With DFT-r2SCAN, we obtain for AlRhHf in Pnma an E_f of -0.86 eV per atom. Calculations on Ga2Cu4Au5 in C2/m with r2SCAN-L (remark: doubtful: it includes the strain energy of another functional's geometry) yield an E_f of -0.04 eV per atom. With r2SCAN+rVV10, we obtain for BaTlCs2Br5 in Cmc21 an E_f of -1.91 eV per atom. With DFT-r2SCAN, we obtain for Eu6AsO12 in R-3 an E_f of -2.78 eV per atom. Calculations on ScPd2In3 in Pmc21 with DFT-r2SCAN yield an E_f of -0.60 eV per atom. With DFT-r2SCAN, we obtain for MnTi in Pm-3m an E_f of -0.12 eV per atom. With PET-MAD-S 1.6 (machine-learned potential), we obtain for Cd3Au2 in R-3m (remark: doubtful: it relaxed to a cell whose proportions differ from the given one's by over 8%) an E_f of -0.09 eV per atom. Calculations on Na2ZnGe2S6 in Cc with HSE06+D3 yield an E_f of -0.84 eV per atom. Calculations on Ga4ZnCa in Cmcm with DFT-r2SCAN yield an E_f of -0.26 eV per atom. Calculations on B3AlP3As in Amm2 with DFT (LDA) yield an E_f of -0.09 eV per atom. Calculations on CdPb3S2Se2 in R-3m with MACE-MPA-0 (machine-learned potential) yield an E_f of -0.53 eV per atom. As measured, BaTiO3 (P4mm) has a formation enthalpy of -1659.8 kJ/mol (298 K). Calculations on rhombohedral BaTiO3 in R3m with DFT-r2SCAN yield an E_f of -3.41 eV per atom. Calculations on Sc3Ni2Zn in P4/mmm with DFT-PBEsol yield an E_f of -0.46 eV per atom. With WC, we obtain for CuSiP2 in I-42d (remark: doubtful: it includes the strain energy of another functional's geometry) an E_f of -0.14 eV per atom. With DFT-r2SCAN, we obtain for Bi2PtZr6 in P-62m an E_f of -0.62 eV per atom. With DFT-PBEsol, we obtain for Pd4Au in R-3m an E_f of -0.01 eV per atom. Calculations on Mg3LaGe2 in C2/m with DFT-r2SCAN yield an E_f of -0.47 eV per atom. With r2SCAN+rVV10, we obtain for a random alloy of Ti0.9Zr0.1S3 in P21/m an E_f of -1.19 eV per atom. Calculations on MgLaB in Cmcm with DFT-r2SCAN yield an E_f of -0.29 eV per atom. With DFT-r2SCAN, we obtain for Be7BP3 in P2221 an E_f of -0.22 eV per atom. Calculations on Na4GeS4 in P-421c with DFT-r2SCAN yield an E_f of -1.14 eV per atom. With vdW-DF-C09, we obtain for Hg2PbMg2Te5 in R3m (remark: doubtful: it includes the strain energy of another functional's geometry) an E_f of -0.38 eV per atom. With r2SCANh, we obtain for Ag24NbP7Se32 in Cm an E_f of -0.23 eV per atom. Experiment gives TaMn2 (P63/mmc) a formation enthalpy of -43 kJ/mol, or -0.15 eV per atom (by direct synthesis calorimetry). Calculations on TaMn2 in P63/mmc with DFT-HSE06 yield an E_f of 0.16 eV per atom. Calculations on MgBaS2O8 in R-3 with r2SCAN+D3(BJ) yield an E_f of -2.34 eV per atom. Calculations on AlNaSi in P4/nmm with r2SCAN+rVV10 yield an E_f of -0.14 eV per atom. With DFT-r2SCAN, we obtain for ScRe2O6 in P21/c an E_f of -2.28 eV per atom. With r2SCAN+D3, we obtain for manganese thiophosphate in C2/m (remark: D3 may have made this false) an E_f of -0.69 eV per atom. With r2SCAN+rVV10, we obtain for AgBaTeF in P4/nmm an E_f of -2.21 eV per atom. With DFT-r2SCAN, we obtain for Ga2NiZr in Cmcm an E_f of -0.64 eV per atom. With PET-OMAD-S (machine-learned potential), we obtain for AlW in Pm-3m an E_f of 0.35 eV per atom. With DFT-r2SCAN, we obtain for Ag2Ca3Ge in P-3m1 an E_f of -0.45 eV per atom.